DFT results

ZnMgO₂ (space group R3m, rhombohedral) was studied in PBE+D3(BJ)+U, where its computed band gap equals 2.39 eV. In experiments on Mg0.5Zn0.5O (alloy), the band gap is 4.5 eV (film, metastable solid solution).
BiY₃Se₆ (space group P2₁/m, monoclinic) was studied in r²SCAN+rVV10, where its formation energy equals -1.73 eV per atom.
Within HSE06+D3, TiBe₂Se₄ (space group I4̄2m, tetragonal) is found to have a net magnetic moment of 0.00 μB per atom.
Within r2SCAN, AgPtC₃N₃ (space group Cc, monoclinic) is found to have a static dielectric constant of 3.4.
The (112) surface of ZrTiO4 (space group I-4m2) was studied in r2SCAN, where its surface energy equals 1.08 J/m².
RaSbO₃ (space group Fm3̄m, cubic) was studied in r2SCAN, where its electronic permittivity equals 6.08.
Li₃PO₂S₂ (space group Pc, monoclinic) was studied in r²SCAN+rVV10, where its density equals 2.23 g/cm³ and its cohesive energy equals 4.33 eV/atom.
Within r2SCAN, OsRuBaO₆ (space group P2/m, monoclinic) is found to have a computed least direct gap of 0.60 eV.
SnIrZrLi (space group F4̄3m, cubic) was studied in HSE06, where its computed band gap equals 2.18 eV.
Within r2SCAN, Mn3Cu3GeAs2 (space group P-62m) is found to have a states at Fermi level of 0.23 per eV per atom.
SnSi₃ (space group P3m1, trigonal) was studied in vdW-DF-cx, where its volume equals 24.0 Å³ per atom.
A15 Ta₃Si was studied in PET-OMAD-S (machine-learned potential), where its volume equals 16.3 Å³ per atom.
LiMn2Ge (space group Cmcm) was studied in PBE, where its computed band gap equals 0.00 eV.
Within PET-OMAD-S (machine-learned potential), YGa₂N₃ (space group I4̄m2, tetragonal) is found to have a shear modulus (Hill average) of 32.04 GPa, a Young's modulus (Hill average) of 89.64 GPa, an elastic constant C11 of 260.5 GPa, an elastic constant C12 of 65.84 GPa, an elastic constant C13 of 121.6 GPa and an elastic constant C33 of 191.7 GPa.
TlAgI2 (space group I4/mcm) was studied in r²SCAN+rVV10, where its shear modulus equals 10 GPa and its Young's modulus equals 26 GPa.
BeMoP (space group Pnma, orthorhombic) was studied in r2SCAN, where its density equals 6.37 g/cm³, its energy above competing phases equals 157 meV/atom, its cohesive energy equals 4.63 eV/atom and its states at Fermi level equals 0.32 per eV per atom.
V₂CrMgO₆ (space group R3, rhombohedral) was studied in r2SCAN, where its net magnetic moment equals 0.00 μB per atom.
LuMgPd2 (space group Fm-3m) (wavelength: 633, thickness: 10) was studied in PBEsol, where its least plasma energy over polarisations equals 6.78 eV, its reflectance at 633 nm equals 54 %, its plasmonic quality −ε1/ε2 at 633 nm equals 0.68, its lightness L* equals 79, its redness a* equals -8 and its yellowness b* equals 23.
Within r2SCAN, V₂ScH₇ (space group Cmcm, orthorhombic) is found to have a density of 3.86 g/cm³, an energy above competing phases of 53 meV/atom, a cohesive energy of 3.33 eV/atom and a states at Fermi level of 0.22 per eV per atom.
Zr₃O (space group P6₃22, hexagonal) (wavelength: 633, thickness: 10) was studied in r²SCAN, for the best-conducting or the mean polarisation, where its energy of the lowest plasmon for the best-conducting or the mean polarisation equals 8.87 eV.
Within HSE06, TiO2 (space group P6222) is found to have a net magnetic moment of 0.00 μB per atom.
antifluorite Li2S (space group Fm-3m) was studied in PBEsol, where its mean electron effective mass equals 0.39 electron masses.
Hf5S6Se4 (space group P-3m1) (P-3m1 order with 40% unlike pairs) was studied in HSE06@PBE, where its computed band gap equals 1.33 eV. Experiment gives HfS1.2Se0.8 (alloy, CdI2-type layered hexagonal, P-3m1) a band gap of 1.66 eV (300 K, optical absorption).
Ca₃Li₃As₂N (space group P31m, trigonal) was studied in r2SCAN, where its computed band gap equals 1.52 eV.